Simulation summary

Compound, Symmetry, Case, Functional, Remark, Result, experimental value
Cu3LaSe3, P-31m, -, hybrid DFT (HSE06), -, calculated E_gap 2.0 eV, -
"GaAs:Mg (32% AlAs, [Mg] = 10^18.85 cm⁻³, growth temperature 900 °C, anion share 0.5)", -, -, VASP (PBEsol with hybrid band edges), -, log10 p (cm^-3) 18.78; E_A − E_V 0.0323 eV; log₁₀ of the concentration of compensating charges in cm⁻³ 17.68; chemical-potential supersaturation 0.0402 eV, -
FeGaN2, I-42d, -, "r²SCAN, averaged at 300 K", -, average effective mass of holes 1.56 m0, -
hexagonal close-packed La, -, -, DFT (PBE), -, bulk modulus B 28 GPa, "La (dhcp, P63/mmc): bulk modulus 24.3 GPa"
Co3Na2O6, C2/m, -, DFT (r2SCAN), -, atomic volume 10 Å³ per atom, -
ReClF3, P4/nmm, -, r²SCAN+rVV10, -, E_f -1.8 eV atom⁻¹, -
Ni2EuGe2, I4/mmm, under uniaxial strain of -0.5% in the [110] direction, SevenNet-l3i5 (machine-learned potential), -, atomic volume 17 Å³ per atom, -
WSiN2, P3m1, -, PET-OMAD-S (machine-learned potential), -, E_f -0.7 eV atom⁻¹, -
Y3CI3, P-31m, -, DFT (r2SCAN), -, net magnetization 0.1 μB/atom, -
WB5, P-6m2, -, DFT (PBE), -, net magnetization 0.0 μB/atom, -
NaFeAs, P4/nmm, -, DFT (r2SCAN), -, maximum local magnetic moment 2.96 μB; magnetisation μ_0M 0.00 T, "ordered moment 0.1 μB (for Fe, roughly, in the orthorhombic phase that forms on cooling)"
Cs2SiF6, Fm-3m, -, DFT (r2SCAN), -, ε_p of occupied Cs states -4.03 eV; p-band separation ΔE = E_bottom(F p) − E_top(Cs p) -1.54 eV, -
Pb7Te6I2, P-1, -, DFT (PBEsol), -, "calculated smallest direct band-gap energy E_g,dir 0.86 eV", -
SnTl3RbTe4, P-43n, -, hybrid DFT (HSE06), -, calculated E_gap 1.3 eV, -
Ba2PbB2O6, C2/m, -, DFT (r2SCAN), -, electron DOS mass 1.50 m0; electron effective mass in the lightest direction 0.66 m0; electron effective mass in the heaviest direction 1.81 m0; energy separation to the next conduction band at the CBM 1.20 eV; hole density-of-states effective mass 2.95 m0; m_h* along the lightest direction 0.64 m0, -
TlCs4IBr4, I4/m, -, DFT (PBE), -, atomic volume 50 Å³ per atom, -
NbTaVC2, R3m, -, DFT (PBEsol), -, ρ 9.887 g/cm³; average nearest-neighbor distance 2.128 Å; a-axis length 3.070 Å; lattice parameter c 21.54 Å; average distance from the Nb site to its 3 nearest neighbors 2.131 Å, -
WV2, P-3m1, -, DFT (r2SCAN), -, maximum local magnetic moment 0.18 μB; magnetisation μ_0M 0.10 T; absolute spin polarisation at the Fermi level 12 %; min(E_non-FM) − E_FM 0.0 meV per magnetic atom, -
LuLiSi2O6, C2/c, -, DFT (r2SCAN), -, ρ 4.72 g/cm³; ΔE vs. competing phases 23 meV/atom; cohesive energy (E_coh) 6.40 eV atom⁻¹, -
delafossite CuLaO2, R-3m, -, r²SCAN+rVV10, -, elastic shear modulus 26 GPa; E-modulus 72 GPa, -
RbTaOCl4, P4, -, r²SCAN+rVV10, -, frequency of the lowest Γ-point optical mode 73 cm-1; highest zone-centre phonon wavenumber with the longitudinal-optical (LO) correction 785 cm-1; mean infrared-active phonon frequency 112 cm-1, -
W2FeB2, Immm, "double counting: fixed, kelvin: 600", "PBEsol+DMFT at 600 K with a fixed double counting, paramagnetic", -, "charge gap of the paramagnetic DMFT solution 0.0 eV; DFT+DMFT mass enhancement factor 1.4; γ_DMFT per f.u. 9.1 mJ/(mol K²); largest long-time local moment (z component, paramagnetic DMFT) 0.5 μB; largest DMFT instantaneous on-site magnetic moment (z component) 1.79 μB", -
Al3Ru4Ge, Im-3m, -, PET-OMAD-S (machine-learned potential), -, polycrystalline shear wave velocity 3.437 km s⁻¹; θ_D from the mean sound velocity 483.8 K, -
Ru2KP2, I4/mmm, -, DFT (r2SCAN), -, E_f -0.7 eV atom⁻¹, -
VAlN2, R-3m, -, DFT (r2SCAN), -, elastic shear modulus 220 GPa; E-modulus 520 GPa, -
Al6La, Pm-3m, -, DFT (r2SCAN), "doubtful: the average over energy may be far from the value at the Fermi level itself, and can even change the other way", DOS near E_F (about ±0.2 eV) 2.275 states/eV per atom, -
AlTiN2, P4/mmm, -, DFT (PBEsol), -, atomic volume 9 Å³ per atom, -
Al2Be18SiC11, P-3m1, -, DFT (r2SCAN), -, ρ 2.59 g/cm³; ΔE vs. competing phases 16 meV/atom; cohesive energy (E_coh) 5.39 eV atom⁻¹, -
D022 TaAl3, I4/mmm, -, DFT (PBE), -, atomic volume 16 Å³ per atom, "volume 15.75 Å³/atom (293 K, diffraction)"
AgReZr2, P4/mmm, -, PBEsol with the coupling to phonons, -, linear specific heat coefficient 16.45 mJ/(mol K²), -
Ru4Ti2SiB, P4/mmm, -, DFT (r2SCAN), -, bulk modulus B 266 GPa, -
InScN2, P-4m2, -, PET-OMat-S (machine-learned potential), -, bulk modulus B 126 GPa, -